Si₃GeO₈ (Immm, no. 71) / DFT (PBEsol) / mean linear thermal expansion coefficient at 300 K: 4.635 10⁻⁶/K / mean Grüneisen parameter at 300 K: 1.246 / heat capacity at constant pressure at 300 K: 180.4 J/(mol K) / entropy at 298.15 K: 116.56 J/(mol K)
LuRu (Pm3̄m, no. 221) / DFT (PBEsol) / mean linear thermal expansion coefficient at 300 K: 9.263 10⁻⁶/K / mean Grüneisen parameter at 300 K: 1.686 / heat capacity at constant pressure at 300 K: 50.36 J/(mol K) / entropy at 298.15 K: 80.36 J/(mol K)
Sr4Te3Se (Pm-3m) / DFT (PBEsol) / mean linear thermal expansion coefficient at 300 K: 16.32 10⁻⁶/K / mean Grüneisen parameter at 300 K: 1.568 / heat capacity at constant pressure at 300 K: 199.92 J/(mol K) / entropy at 298.15 K: 361.44 J/(mol K)
thortveitite-type scandium disilicate (Sc2Si2O7) / PET-OMAD-S (machine-learned potential) / mean linear thermal expansion coefficient at 300 K: 1.745 10⁻⁶/K / mean Grüneisen parameter at 300 K: 0.345 / heat capacity at constant pressure at 300 K: 186.2 J/(mol K) / entropy at 298.15 K: 167.3 J/(mol K) [lab value: linear thermal expansion coefficient 5.4 10⁻⁶/K (polycrystal, 295 to 1523 K, dilatometry up to 1250 °C)]
B2 MgAg (Pm-3m), at 10 GPa / PET-OMAD-S (machine-learned potential) / mean linear thermal expansion coefficient at 300 K: 13.01 10⁻⁶/K / mean Grüneisen parameter at 300 K: 1.844 / heat capacity at constant pressure at 300 K: 47.00 J/(mol K) / entropy at 298.15 K: 64.80 J/(mol K) [lab value: MgAg (Pm-3m) at ambient pressure: heat capacity 50.2 J/(mol K) (298 K); MgAg (Pm-3m) at ambient pressure: linear thermal expansion coefficient 21 10⁻⁶/K (293 K)]
PbGe₃O₈ (Immm, no. 71) / DFT (PBEsol) / mean linear thermal expansion coefficient at 300 K: 8.690 10⁻⁶/K / mean Grüneisen parameter at 300 K: 1.641 / heat capacity at constant pressure at 300 K: 224.8 J/(mol K) / entropy at 298.15 K: 214.2 J/(mol K)
AlAs (aluminum arsenide) / DFT (PBEsol) / mean linear thermal expansion coefficient at 300 K: 3.914 10⁻⁶/K / mean Grüneisen parameter at 300 K: 0.531 / heat capacity at constant pressure at 300 K: 44.24 J/(mol K) / entropy at 298.15 K: 55.32 J/(mol K) [lab value: linear thermal expansion coefficient 5.2 10⁻⁶/K (300 K), Grüneisen parameter 0.66 (high-temperature value, thermal expansion), heat capacity 46 J/(mol K) (single crystal), standard entropy 60.2 J/(mol K) (cubic, 298 K)]
B1 sodium iodide (NaI), at 2 gigapascals / PET-OMAD-S (machine-learned potential) / mean linear thermal expansion coefficient at 300 K: 31.01 10⁻⁶/K / mean Grüneisen parameter at 300 K: 1.755 / heat capacity at constant pressure at 300 K: 50.96 J/(mol K) / entropy at 298.15 K: 90.88 J/(mol K) [lab value: NaI (Fm-3m) at ambient pressure: linear thermal expansion coefficient 45.1 10⁻⁶/K (283 K), Grüneisen parameter 1.59 (298.15 K, thermodynamic), heat capacity 52.1 J/(mol K) (298 K), standard entropy 98.53 J/(mol K) (298 K)]